{"formula": "LiBaCu2P2", "sg": "No. 164", "xc": "r2SCAN", "volume per atom [Å³/atom]": 17.6}
{"formula": "rock-salt TmAs", "sg": "Fm-3m", "xc": "HSE06", "lattice parameter a [Å]": 5.722, "measured": "a = 5.719 Å (NaCl structure)"}
{"formula": "K2AuBi", "sg": "No. 63", "xc": "r²SCAN+rVV10", "energy above hull (E_hull) [meV per atom]": 0.0, "atomisation energy per atom [eV/atom]": 2.54, "density [g/cm3]": 5.87, "SOC-corrected formation energy [eV/atom]": -0.466}
{"formula": "TaRu4Al3", "sg": "No. 123", "xc": "r2SCAN", "second-order elastic constant C33 [GPa]": 414.4, "second-order elastic constant C44 [GPa]": 118.9, "Poisson's ratio (Voigt–Reuss–Hill average)": 0.275, "longitudinal wave velocity of the polycrystalline aggregate [km s⁻¹]": 6.389, "shear sound speed (polycrystalline) [km s⁻¹]": 3.559, "Debye temperature from elastic constants [K]": 490.9}
{"formula": "Cu15ZnAl4", "sg": "No. 123", "xc": "r2SCAN", "Cu–Al nearest-neighbor distance [Å]": 2.56, "shortest Cu–Cu distance [Å]": 2.56, "Cu–Zn nearest-neighbor distance [Å]": 2.56}
{"formula": "KAlAs4", "sg": "No. 62", "xc": "HSE06", "calculated band gap Eg [eV]": 0.80}
{"formula": "BaCaCoF6", "sg": "No. 163", "xc": "r²SCAN+U", "formation enthalpy [eV/atom]": -3.54}
{"formula": "Pmc21 ScAlN2(110) [wurtzite (10-10)] on F-43m AlP(110)", "xc": "r²SCAN+rVV10", "work of separation (WoS) [J/m²]": 1.41, "minimum distance across the interface d_min [Å]": 1.75, "potential step due to the interface dipole [eV]": -2.23}
{"formula": "GeS2", "sg": "No. 92", "xc": "PBEsol", "volume per atom [Å³/atom]": 23.0, "measured": "GeS2 (I-42d): volume = 22.88 Å³/atom (diffraction)"}
{"formula": "HgB2C8As8", "sg": "P-3m1", "xc": "r²SCAN+D3(BJ)", "volume per atom [Å³/atom]": 26.0}
{"formula": "BiCu3SnS4", "sg": "No. 1", "xc": "r²SCAN+rVV10", "density [g/cm3]": 5.74, "decomposition energy ΔEd (compound minus competing phases) [meV per atom]": 27, "atomisation energy per atom [eV/atom]": 3.78, "density of states at the Fermi level [per eV per atom]": 0.40}
{"formula": "AgZn4Al7", "sg": "No. 164", "xc": "r2SCAN", "volume per atom [Å³/atom]": 15.6}
{"formula": "InAl3AsSb3", "sg": "No. 160", "xc": "r2SCAN", "wavenumber of the lowest-lying optical phonon at the Brillouin zone centre (negative if imaginary) [cm-1]": 39.86}
{"formula": "AcMgPuO6", "sg": "No. 149", "xc": "r²SCAN+U", "magnetization [T]": 0.086}
{"formula": "C16H16N2OS", "sg": "No. 2", "xc": "HSE06", "calculated band gap Eg [eV]": 3.28}
{"formula": "Cs4Pa3O10", "sg": "No. 139", "xc": "r2SCAN", "rms displacement of Cs along c at 298 K [Å]": 0.103, "root mean square atomic displacement (Cs, ⊥ c, 298 K) [Å]": 0.105, "rms displacement of Pa along c at 298 K [Å]": 0.065, "root mean square atomic displacement (Pa, ⊥ c, 298 K) [Å]": 0.060, "rms displacement of O along c at 298 K [Å]": 0.102, "root mean square atomic displacement (O, ⊥ c, 298 K) [Å]": 0.104}
{"formula": "Hf(10-11) on top of LiNbO2(0001)", "xc": "r²SCAN+rVV10", "remark": "this method failed a lab check: work of separation", "work of separation (WoS) [J/m²]": 0.81}
{"formula": "Li2SrCrO4", "sg": "No. 121", "xc": "r2SCAN", "formation enthalpy [eV/atom]": -2.46}
{"formula": "Ba4H4ICl3", "sg": "No. 99", "xc": "r²SCAN+rVV10", "principal component of the electric field gradient at the iodine site [×10²¹ V/m²]": 1.64, "(Vxx − Vyy)/Vzz at the I site": 0.00, "absolute value of eQV_zz/h at the iodine nucleus [MHz]": 27.2, "frequency of the uppermost I NQR line [MHz]": 8.16}
{"formula": "alpha-Bi2Se3", "xc": "B3LYP", "remark": "it relaxed far from the starting structure", "lattice parameter a [Å]": 4.238, "unit cell dimension c [Å]": 43.194, "measured": "a = 4.15, c = 28.65 Å (Bi2Te3 type)"}
{"formula": "ordered GaSb0.8P0.2", "sg": "No. 82", "case": "temperature: 900, bands: hse06, carriers: electrons, doping: 19", "xc": "r²SCAN's bands fitted to HSE06's (with spin-orbit coupling)", "SOC-included HSE06 gap of the input bands [eV]": 0.87}
{"formula": "Ba4PtSeBr2", "sg": "No. 10", "xc": "r²SCAN+rVV10", "principal component of the electric field gradient at the selenium site [×10²¹ V/m²]": 2.62, "(Vxx − Vyy)/Vzz at the Se site": 0.03}
{"formula": "GeTa(PO4)3", "sg": "No. 161", "xc": "r2SCAN", "remark": "has imaginary modes", "high-frequency dielectric constant ε∞": 2.94, "refractive index n": 1.72, "birefringence": 0.032, "normal-incidence reflectance below the band gap": 0.069, "electronic contribution to the polarizability [Å³ per formula unit]": 21.1, "max. polar LO freq. [cm-1]": 1285}
{"formula": "La2Au6Zn", "sg": "No. 164", "xc": "r2SCAN", "principal component of the electric field gradient at the lanthanum site [×10²¹ V/m²]": -3.24, "(Vxx − Vyy)/Vzz at the La site": 0.00, "absolute value of eQV_zz/h at the lanthanum nucleus [MHz]": 16.1, "frequency of the uppermost La NQR line [MHz]": 3.46, "principal component of the electric field gradient at the zinc site [×10²¹ V/m²]": -0.06, "(Vxx − Vyy)/Vzz at the Zn site": 0.00}